Computed values

LaCu5Ga2 (Immm); r2SCAN; DOS at the Fermi level: 0.42 per eV per atom
CuMn2V3(PO4)6 (P1); r2SCAN+U; shortest P–O distance: 1.48 angstrom; shortest V–O distance: 1.81 angstrom; shortest Cu–O distance: 1.89 angstrom; shortest Mn–O distance: 2.10 angstrom
thortveitite-type indium pyrosilicate, uniaxial strain ∥ [001]: -1%; HSE06 (remark: without LO-TO splitting); ω_max(Γ): 1161 cm⁻¹; vs expt.: unstrained In2Si2O7 (C2/m): highest zone-centre phonon = 1175 cm⁻¹ (infrared spectroscopy)
alpha-germanium(II) telluride, [1-100], [11-20] shear strain component = +3%; HSE12; calculated E_g: 0.55 eV; vs expt.: unstrained GeTe (R3m): optical gap = 0.8 eV (crystalline, approximate absorption edge, probably Burstein-shifted above the true gap)
amorphous Hf60Si40 oxynitride with 50% N; r2SCAN+rVV10 (remark: a learned potential made the glass); harmonic lattice specific heat C_V at 100 K: 0.121 J/g·K; harmonic lattice specific heat C_V at 150 K: 0.182 J/g·K; harmonic lattice specific heat C_V at 200 K: 0.234 J/g·K; harmonic lattice specific heat C_V at 250 K: 0.275 J/g·K; harmonic lattice specific heat C_V at room temperature: 0.309 J/g·K; harmonic lattice specific heat C_V at 400 K: 0.355 J/g·K
Ba₂AgTl₃ (Cm); r2SCAN; calculated E_g (with SOC): 0.00 eV
Ga₇Te₁₀ (R32); r2SCAN with spin–orbit coupling (remark: The undoped crystal's own electrons and holes change the coefficient by 10 μV/K or more up to 10¹⁹ per cm³ at 900 K, and the second set's often at heavier doping and lower temperature too. Those values hang on the gap, and on giving electrons and holes the same relaxation time. r2SCAN usually makes a gap too narrow. In the DFT code and without spin-orbit coupling, HSE06 gives these bands a gap of 1.58 eV); intrinsic Seebeck coefficient along the a axis at 600 K: -331 uV/K; intrinsic Seebeck coefficient along the a axis at 900 K: -246 uV/K; thermopower S (undoped, c direction, 600 K): -296 uV/K; thermopower S (undoped, c direction, 900 K): -239 uV/K
AuNbSe2 (P63/mmc); r2SCAN; gold 5d density of states at the Fermi energy per eV per gold atom: 0.011; niobium 4d density of states at the Fermi energy per eV per niobium atom: 0.28; selenium 4p density of states at the Fermi energy per eV per selenium atom: 0.027
KRhSe₂ (R-3m); HSE06; lowest Γ-point phonon frequency excluding acoustic modes (imaginary reported as negative): 99.25 cm⁻¹
Li₂ZrF₆ (dilithium hexafluorozirconate) (C2/c); r2SCAN with spin–orbit coupling; spin splitting ΔE_VB: 0.00 meV; linear spin-splitting coefficient for holes: 0.00 eV Å; spin-orbit-induced spin splitting in the conduction band: 0.00 meV; CB spin-splitting coefficient α: 0.00 eV Å
MgSn₂S₂Se (I4mm); PBEsol; E_form: -0.71 eV atom⁻¹
Ca₄P₂O(001) [I4/mmm]/Bi₁₂SiO₂₀(100) [I23] interface; r2SCAN+rVV10; W_sep: 1.32 J/m^2; shortest film–substrate distance: 2.12 angstrom; interfacial dipole: -0.84 eV
orthorhombic beryllium silicon nitride, interstitial N, optimal growth conditions for forming the defect; r2SCAN with HSE06 band edges; defect formation energy E^f for a mid-gap Fermi level: 6.84 eV
Mo₂PtCu (Pmm2); BEEF-vdW; volume per atom: 14.9 Å3/atom
zircon-type ZrSiO₄; r2SCAN; in-plane strain for the best match to the Si(001) substrate without symmetry breaking: 16.2 %; minimum matching area on Si(001) within 2% lattice mismatch: 148 Å²; epitaxial strain on Si(001) (best simple symmetry-preserving lattice match): 16.2 %; lattice mismatch strain with Si(001) at the best simple match: 16.2 %
Pb4Lu2O7 (Iba2); r2SCAN with independent particles and HSE06's gap, at 589 nm; Δn at 589 nm (for hν < direct E_g): 0.021; index of refraction at λ = 589 nm (if hν is below the direct bandgap): 2.34